How well do first-principles methods describe K4Si23 (Pm-3n)?

Bulk modulus: calculated: r2SCAN 80 GPa | lab: 86 GPa (clathrate, 298 K, XRD)
Lattice constant a: calculated: PBEsol 10.26 Å; PBE0 10.27 Å; B3LYP 10.39 Å; LAK 10.31 Å; HSE06 10.28 Å; PBE 10.35 Å; r2SCAN+rVV10 10.27 Å; vdW-DF-cx 10.28 Å; LDA 10.19 Å; revPBE+D3 10.19 Å; PBE+D3 10.23 Å; r2SCAN 10.29 Å; AM05 10.26 Å; BLYP 10.51 Å | lab: 10.3 Å (single crystal); 10.275 Å (clathrate I)
Heat capacity at 300 K: calculated: r2SCAN, quasi-harmonic to first order, at constant pressure, with the electrons' part, if any 588.6 J/(K mol K4Si23) | lab: 1159.6 J/(mol K) for K8Si46 (heat capacity, type-I clathrate, 298 K)
Density: calculated: r2SCAN 2.44 g/cm³ | lab: 2.439 g/cm³ (single crystal, X-ray); 2.39 g/cm³ (single crystal, directly measured, not X-ray density)
Volume: calculated: vdW-DF2 21.65 Å³/atom; LAK 20.28 Å³/atom; PBEsol 20.01 Å³/atom; HSEsol 19.81 Å³/atom; LDA 19.58 Å³/atom; PBE 20.52 Å³/atom; AM05 19.99 Å³/atom; HSE06 20.13 Å³/atom; r2SCAN+D4 20.01 Å³/atom; BLYP 21.52 Å³/atom; r2SCAN 20.2 Å³/atom; PBE+D3 19.84 Å³/atom; PBE0 20.08 Å³/atom; r2SCAN+rVV10 20.08 Å³/atom | lab: 20.24 Å³/atom (diffraction)
Debye temperature: calculated: LDA 570 K; revTPSS 569 K; HSE06+D3 603 K; optB86b-vdW 556 K; r2SCANh 594 K; r2SCAN+D3 603 K; RPBE 551 K; optB88-vdW 551 K; PBE 557 K; HSEsol 596 K; PBE0 577 K; PBEsol 565 K; r2SCAN 597 K; HSE06 593 K | lab: 577 K (type-I clathrate)